Task: estimate the r2SCAN+rVV10 result for amorphous Zr59Hf35Ti6 oxide (remark: a learned potential made the glass).
Answer: density 6.714 g/cm³, Young's modulus 134.027 GPa, mean coordination of the cations 6.394, mean bond length 2.109 Å and formation energy -3.651 eV/atom

Q: What does DFT (LDA) give for a (001) film of BaNiGe (about 8 Å thick (on the ordered crystal's own axes), with Sn for the outermost Ge)?
A: The work function is 4.43 eV.

Q: What does DFT-r2SCAN give for NbFeGa in Imma?
A: The electrons per atom (filled shells, Ga 4p) is 2.5 and the band centre from the Fermi level (filled shells, Ga 4p) is -3.51 eV.

Task: estimate the DFT-r2SCAN result for BaLaMgRuO6 in I-4.
Answer: Curie Weiss temperature -169 K

Q: What does DFT-r2SCAN give for Zr8C3N4 in C2/m, monoclinic?
A: The interband ε2 (3 eV) is 7.9 and the interband ε2 (5 eV) is 8.1.

Q: What does DFT-r2SCAN give for Sc2FeSnSi in C2/m, monoclinic?
A: The electrons per atom (filled shells, Sn 5p) is 3.3, the band centre from the Fermi level (filled shells, Sn 5p) is -2.65 eV, the electrons per atom (filled shells, Si 3p) is 3.2 and the band centre from the Fermi level (filled shells, Si 3p) is -3.35 eV.

Task: estimate the DFT-r2SCAN result for PdAuBi in Cmcm, orthorhombic.
Answer: shear modulus 18.1 GPa, Young's modulus 51.1 GPa, Poisson ratio 0.41, density 13.7 g/cm³, hydrostatic bulk modulus 89.8 GPa and universal anisotropy index 23

Q: What does r2SCAN+rVV10 give for InGa2Bi2 in P4/mbm, tetragonal?
A: The mean Bader charge (In) is 0.25 e, the mean Bader charge (Ga) is -0.02 e and the mean Bader charge (Bi) is -0.10 e.

Q: What does r2SCAN+rVV10 give for ordered Ba2Sb0.5P0.5 in P4/mmm, tetragonal?
A: The electrons per atom (filled shells, P 3p) is 4.9 and the band centre from the Fermi level (filled shells, P 3p) is -2.45 eV.

Task: estimate the GW (G0W0 from PBEsol) result for delta-GaSe (uniaxial strain ∥ [11-20]: +2%).
Answer: calculated band gap 1.63 eV
Experiment gives GaSe (P63mc) a band gap of 3.0 eV (film, 2 layers, 77 K, scanning tunnelling spectroscopy).

Q: What does HSE06 with spin–orbit coupling give for Sn3TeSeS in P21/m?
A: The undoped Seebeck coefficient with scattering by density of states (300 K) is -654 μV/K, the undoped Seebeck coefficient with scattering by density of states (600 K) is -426 μV/K and the undoped Seebeck coefficient with scattering by density of states (900 K) is -311 μV/K.

Q: What does DFT-PBEsol give for hcp Ti?
A: The bulk modulus is 119 GPa.
Experiment gives it a bulk modulus of 105.1 GPa (isothermal).